Compound & Space group & System & Functional & Remark & Result & experimental value \\
\hline
Y2ScSb2 & P4/mbm & - & r²SCAN+rVV10 & metallic, and in good metals electrons carry most of the heat & bulk/shear modulus ratio 1.51; vl 4.80 km s⁻¹; shear sound velocity 2.85 km s⁻¹; average sound velocity 3.15 km s⁻¹; Debye temp. 315 K; κph,min 0.66 W/m·K & - \\
Ga5Al2N7 & Imm2 & Imm2 order with 29% unlike pairs & SOGGA & doubtful: it includes the strain energy of another functional's geometry & formation energy from the elements -0.85 eV/atom & - \\
tetragonal Rb2KMn2F7 & I4/mmm, No. 139 & - & r²SCAN+U & - & energy separation to the next valence band of the same spin 0.00 eV & - \\
tetragonal TlInTe2 & - & - & r²SCAN+rVV10 & - & electric field gradient Vzz at Te -28.1 ×10²¹ V/m²; η of the EFG at Te 0.46 & - \\
tetragonal TaTe4 & P4/mcc, No. 124 & - & PBEsol & doubtful: differences from other cells or methods may come from unequal k-meshes, smearings or other settings & isotropically averaged linear thermal expansion coefficient (TEC) at 300 K 12.19 ×10⁻⁶ K⁻¹; linear thermal expansion coefficient perpendicular to the c axis at 300 K 19.32 ×10⁻⁶ K⁻¹; c-axis coefficient of thermal expansion (CTE) at 300 K -2.079 ×10⁻⁶ K⁻¹; mean Gruneisen parameter ⟨γ⟩ (300 K) 0.991 & - \\
hexagonal Y3Mg3ZnAl2 & P-62m, No. 189 & - & r2SCAN & - & energy width ΔE of the hyperbolic window 0.00 eV; mean imaginary dielectric constant ε₂ due to interband transitions at wavelengths of 800 to 2500 nm 39 & - \\
tetragonal Zr2Si & I4/mcm, No. 140 & - & r2SCAN & - & closest Si–Si contact distance 2.65 angstrom; Zr–Si nearest-neighbor distance 2.83 angstrom & - \\
tetragonal Zr2NiPdCu2Al2 & P-4m2, No. 115 & - & r2SCAN & - & optical reflectivity R at 450 nm 43 %; optical reflectivity R at 550 nm 40 %; optical reflectivity R at 633 nm 45 %; optical reflectivity R at 650 nm 48 % & - \\
KLi4Pd3F12 & Im-3 & - & r2SCAN & - & Pd–F nearest-neighbor distance 1.98 angstrom; Li–F nearest-neighbor distance 2.04 angstrom; K–F nearest-neighbor distance 2.74 angstrom & - \\
orthorhombic Mg3GaSn4 & Pmmm, No. 47 & - & BEEF-vdW & - & volume 24.5 Å3/atom & - \\
monoclinic Fe3CoPd2 & P2/m, No. 10 & - & EAM (force field) & - & volume 12.8 Å3/atom & - \\
Fe2P-type Pd2Ge & - & under biaxial strain of -3% in the (0001) plane & PBEsol & without LO-TO splitting & highest optical phonon frequency at Γ 262 1/cm & - \\
orthorhombic NiGe2 & Cmce, No. 64 & - & r2SCAN & - & net spin moment 0.00 Bohr magnetons per atom & - \\
Mo2CGe & R3m & - & MS-B86bl & - & average DOS within approximately ±0.2 eV of the Fermi level 0.568 states/eV per atom; mean Fermi speed 4.611 10⁵ m/s & - \\
amorphous P13Sb8S79 & - & - & r²SCAN+rVV10 & a learned potential made the glass & vibrational specific heat (harmonic, T = 500 K) 0.602 J/g·K; vibrational specific heat (harmonic, T = 600 K) 0.612 J/g·K & - \\
orthorhombic BaTiO3(100)/orthorhombic Ba5Sb4(100) interface & - & - & r²SCAN+rVV10 with HSE06 band edges & - & valence band offset of the film with respect to the substrate -3.74 eV; conduction band offset of the film with respect to the substrate -0.935 eV & - \\
trigonal SrZn2As2 & P-3m1, No. 164 & temperature: 300, mass of: Sr, mass: 300.0 & Boltzmann equation in r²SCAN, with Sr's mass set to 300 & - & four-phonon scattering fraction for heat-carrying modes at 300 K from the Boltzmann transport equation with r2SCAN and an altered atomic mass for one element 6.4 %; phonon MFP at 50% κL accumulation at 300 K from the r2SCAN BTE with the atomic mass of one element modified 70.1 nm; a-axis lattice thermal conductivity κ_lat at 300 K with mass substitution on one element (r2SCAN, phonon BTE) 3.99 W/m·K; κl,b (300 K, BTE, r2SCAN, mass substitution on one element) 3.99 W/m·K; phonon thermal conductivity in the c direction at 300 K from the BTE with r2SCAN force constants and one element assigned a different mass 3.04 W/m·K & - \\
monoclinic CuSc2(P2O7)2 & P21/c, No. 14 & - & r2SCAN & - & energy above the convex hull 0.0 meV per atom; cohesive energy of the solid 5.77 eV/atom; ρ 2.87 g/cc & - \\
monoclinic Be2Sn2As3P (11-1) surface & C2, No. 5 & top layer As, then BeSn, from the bulk band edges & r2SCAN & - & CBM depth below vacuum 4.06 eV & - \\
tetragonal Sc3Co2Pt & P4/mmm, No. 123 & - & r2SCAN & - & Re εr at 633 nm wavelength 3.9; optical dielectric constant (imaginary part, 633 nm) 16 & - \\
rhombohedral Ba3Mo2O9 & R-3c, No. 167 & - & r2SCAN & - & Fröhlich polaron constant α of conduction electrons 7.32; hole Fröhlich parameter αh 8.22; mean polar LO phonon energy 46 meV & - \\
Ir3Si7 & Im-3m & (110) surface, ending in Si over IrSi2, from the bulk band edges & HSE06 & - & CBM depth below vacuum 4.02 eV & - \\
C16H12N4S2 & P-1 & - & r²SCAN+rVV10 & - & occupation n_2p per C atom 2.6; barycentre of the filled part of the C 2p band referenced to the valence band edge Ev -5.48 eV; occupation n_1s per H atom 0.6; barycentre of the filled part of the H 1s band referenced to the valence band edge Ev -6.82 eV; occupation n_2p per N atom 3.6; barycentre of the filled part of the N 2p band referenced to the valence band edge Ev -5.21 eV & - \\
monoclinic Hg2Ge2AsP3 & C2, No. 5 & - & r²SCAN with HSE06 band edges & - & p-type doping limit above the VBM -0.04 eV; n-type pinning energy below the conduction band minimum -0.48 eV & - \\
monoclinic Ta2Cr4Ge3C3 & C2/c, No. 15 & - & r2SCAN & - & ρ × λ (worst axis) 32.1 ×10⁻¹⁶ Ω m² & - \\
antiperovskite La3AlN & Pm-3m, No. 221 & - & r2SCAN & - & average DOS within approximately ±0.4 eV of the Fermi level 0.494 states/eV per atom; arithmetic mean of the Voigt and Reuss shear moduli 45.90 GPa; Hill Young's modulus EH 112.8 GPa; C11 137.8 GPa; C12 35.13 GPa; C44 42.61 GPa & - \\
orthorhombic LuAlB4 & Cmmm, No. 65 & - & r2SCAN & metallic, and in good metals electrons carry most of the heat & bulk/shear modulus ratio 1.17; vl 7.61 km s⁻¹; shear sound velocity 4.81 km s⁻¹; average sound velocity 5.30 km s⁻¹; Debye temp. 738 K; κph,min 2.1 W/m·K & - \\
akermanite Ca2MgSi2O7 & - & - & r2SCAN & - & volume 12.7 Å3/atom & volume 12.81 Å³/atom (300 K, diffraction) \\
monoclinic Sr2CaF7 & C2/m, No. 12 & - & r2SCAN & - & formation energy from the elements -3.76 eV/atom & - \\
Y5Al4 & P21/c & - & r2SCAN & - & stiffness coefficient c11 100 GPa; stiffness coefficient c12 43.6 GPa; stiffness coefficient c13 41.6 GPa; stiffness coefficient c22 99.4 GPa; stiffness coefficient c23 46.2 GPa; stiffness coefficient c33 73.2 GPa & - \\
tetragonal BaAu2O4 & I41/a, No. 88 & yttrium-on-barium substitution & HSE06 & further charges may be stable & (+/0) CTL above the VBM 2.46 eV; (+/0) CTL below the CBM 0.64 eV & - \\
Ti4Mn & I4/m & - & PBEsol & - & C33 269.9 GPa; C44 38.82 GPa; ν_VRH 0.334; speed of sound (longitudinal, polycrystalline) 6.078 km s⁻¹; speed of sound (shear waves, polycrystal) 3.035 km s⁻¹; Debye temperature (elastic) 410.4 K & - \\